First-principles data

At the r²SCAN level, EuSbO2Br [Cmcm] shows a volume of 19.7 Å³ per atom.
According to PET-OMat-S (machine-learned potential), Mn4Fe2Pb3Ge3 [Pmma] (2 + 2 superlattice) has a volume of 17.4 Å³ per atom.
According to PBEsol, RbNaO6 [C2/m] has a volume of 15.1 Å³ per atom.
According to r²SCAN, SrMn2As2 [No. 139] has a volume of 21.8 Å³ per atom.
According to r²SCAN, Y2Ir2Ge [No. 15] has a volume of 20.1 Å³ per atom.
According to PBEsol, B20 PtAl [P213] (+2.4% uniaxial strain along [111]) has a volume of 14.5 Å³ per atom.
According to PBEsol+D3, beta-CsSnBr3 has a volume of 37.4 Å³ per atom.
At the HSE06 level, WB2 [No. 166] shows a volume of 9.4 Å³ per atom. Experiment gives WB2 (P6/mmm) a volume of 8.03 Å³/atom (diffraction).
According to r²SCAN, Mn2IrGe [No. 123] has a volume of 14.1 Å³ per atom.
According to r2SCAN+D3(BJ), WMo6 [No. 166] has a volume of 15.5 Å³ per atom.
At the r²SCAN level, Zr3TiSb4 [No. 146] shows a volume of 22.1 Å³ per atom.
According to PBEsol, KLiSn4Cl10 [No. 97] (at 3 GPa) has a volume of 22.6 Å³ per atom.
At the HSE06 level, LaIr2Ga2 [No. 139] shows a volume of 18.8 Å³ per atom.
At the PBEsol level, Zr6Pb3C4 [No. 187] shows a volume of 17.4 Å³ per atom.
At the PBEsol level, ZrTiCSe [No. 187] shows a volume of 14.5 Å³ per atom.
At the r²SCAN level, Pb2Si7C [No. 160] shows a volume of 21.4 Å³ per atom.
At the r²SCAN level, BaAg2MnS4 [No. 23] shows a volume of 22.9 Å³ per atom.
At the r2SCAN+rVV10 level, BiAl3Te6 [No. 1] shows a volume of 32.8 Å³ per atom.
At the PBEsol level, Tc3CO [P-3m1] shows a volume of 11.8 Å³ per atom.
According to rev-vdW-DF2, AgTaCl6 [No. 148] (at 1 GPa) has a volume of 23.4 Å³ per atom.
At the r²SCAN level, PtPd2NiGe4 [Pm] shows a volume of 15.6 Å³ per atom.
At the r²SCAN level, Li4CaW3O12 [No. 13] shows a volume of 10.8 Å³ per atom.
At the r²SCAN level, Y6Ge2TeS3 [No. 12] shows a volume of 24.1 Å³ per atom.
At the r²SCAN level, VCo6Ga5 [No. 65] shows a volume of 11.7 Å³ per atom.
At the r2SCAN+U level, ZnCr2O4 [Fd-3m] shows a volume of 10.3 Å³ per atom. In experiments on it, the volume is 10.32 Å³/atom (298 K, diffraction).
According to r²SCAN, Sc4MgCu3 [No. 47] has a volume of 18.3 Å³ per atom.
According to MACE-MPA-0 (machine-learned potential), AuCu3In2 [No. 38] has a volume of 16.4 Å³ per atom.
At the r2SCAN+D4 level, HgSb4Te7 [P-3m1] shows a volume of 32.1 Å³ per atom.
At the r²SCAN level, CaAuGa [No. 62] shows a volume of 21.2 Å³ per atom. Measurements on it find a volume of 21.31 Å³/atom (diffraction).
According to HSE06, MgCdHg2Se4 [No. 121] (+1% biaxial strain in the (110) plane) has a volume of 28.9 Å³ per atom.
According to PBEsol, AuInGe [F-43m] has a volume of 21.8 Å³ per atom.
According to PET-OMAD-S (machine-learned potential), Ti3GaC2 MAX phase has a volume of 12.2 Å³ per atom.